Computed values

Formula & Symmetry & Case & experiment & Method & Remark & Result \\
\hline
K2YRuO6 & Fm-3m & - & - & PBEsol & - & lowest ω_opt(Γ) (< 0 if imaginary) 102.3 cm-1; mean coefficient of linear thermal expansion at T = 300 K 6.054 ppm/°C; mode-averaged Grüneisen parameter at T = 300 K 0.945; heat capacity at 300 K under constant pressure 206.8 J/(mol K); entropy at 298.15 K 232.3 J/(mol K) \\
TaScBa₂O₆ & P4/mmm & - & - & PBEsol & - & lowest ω_opt(Γ) (< 0 if imaginary) 78.50 cm-1; direction-averaged optical dielectric constant 5.071; mean coefficient of linear thermal expansion at T = 300 K 8.321 ppm/°C; mode-averaged Grüneisen parameter at T = 300 K 1.614; heat capacity at 300 K under constant pressure 207.6 J/(mol K); entropy at 298.15 K 243.2 J/(mol K) \\
ZrHf₃CN₃ & Pmmm & - & - & PET-OMAD-S (machine-learned potential) & - & lowest ω_opt(Γ) (< 0 if imaginary) 119.8 cm-1; mean coefficient of linear thermal expansion at T = 300 K 6.364 ppm/°C; mode-averaged Grüneisen parameter at T = 300 K 1.724; heat capacity at 300 K under constant pressure 156.64 J/(mol K); entropy at 298.15 K 166.16 J/(mol K) \\
cotunnite-type lead bromide (PbBr2) & Pnma & at 2 GPa & PbBr2 (Pnma) at ambient pressure: heat capacity 80.1 J/(mol K) (298.15 K, evaluated compilation); PbBr2 (orthorhombic, Pnma) at ambient pressure: standard entropy 161.5 J/(mol K) (298 K) & PBEsol & - & lowest ω_opt(Γ) (< 0 if imaginary) 21.57 cm-1; mean coefficient of linear thermal expansion at T = 300 K 19.70 ppm/°C; mode-averaged Grüneisen parameter at T = 300 K 1.520; heat capacity at 300 K under constant pressure 75.54 J/(mol K); entropy at 298.15 K 149.49 J/(mol K) \\
cobalt monosilicide (CoSi) & C2/m & - & CoSi (P213): linear thermal expansion coefficient 11.1 10⁻⁶/K (293 to 1073 K), heat capacity 10.6 cal/(mol K) (293 K) & PBEsol & doubtful: it relaxed to a cell whose proportions differ from the given one's by over 8% & lowest ω_opt(Γ) (< 0 if imaginary) 228.0 cm-1; mean coefficient of linear thermal expansion at T = 300 K 9.962 ppm/°C; linear thermal expansion coefficient perpendicular to the c axis at 300 K 7.895 ppm/°C; linear thermal expansivity along c at 300 K 14.10 ppm/°C; mode-averaged Grüneisen parameter at T = 300 K 1.904; heat capacity at 300 K under constant pressure 45.10 J/(mol K) \\
half-Heusler LuNiSb & F-43m & at 2 GPa & - & PBEsol & - & lowest ω_opt(Γ) (< 0 if imaginary) 166.2 cm-1; mean coefficient of linear thermal expansion at T = 300 K 9.434 ppm/°C; mode-averaged Grüneisen parameter at T = 300 K 1.615; heat capacity at 300 K under constant pressure 72.36 J/(mol K); entropy at 298.15 K 104.94 J/(mol K) \\
Pb₂CuP₃ & Imm2 & - & - & r²SCAN & - & lowest ω_opt(Γ) (< 0 if imaginary) 50.71 cm-1; mean coefficient of linear thermal expansion at T = 300 K 7.425 ppm/°C; mode-averaged Grüneisen parameter at T = 300 K 0.883; heat capacity at 300 K under constant pressure 139.62 J/(mol K); entropy at 298.15 K 212.70 J/(mol K) \\
silver sulfide (Ag2S) & P2₁2₁2₁ & - & Ag2S (acanthite, P21/c): linear thermal expansion coefficient 18.4 10⁻⁶/K (powder, 300 K, average over directions, one third of volume expansion, high-temperature XRD); Ag2S (α): standard entropy 146 J/(mol K) (298 K); Ag2S (α, orthorhombic, P21/c): heat capacity 76.51 J/(mol K) (298 K) & r²SCAN & - & lowest ω_opt(Γ) (< 0 if imaginary) 19.07 cm-1; mean coefficient of linear thermal expansion at T = 300 K 26.77 ppm/°C; mode-averaged Grüneisen parameter at T = 300 K 2.971; heat capacity at 300 K under constant pressure 77.52 J/(mol K); entropy at 298.15 K 135.69 J/(mol K) \\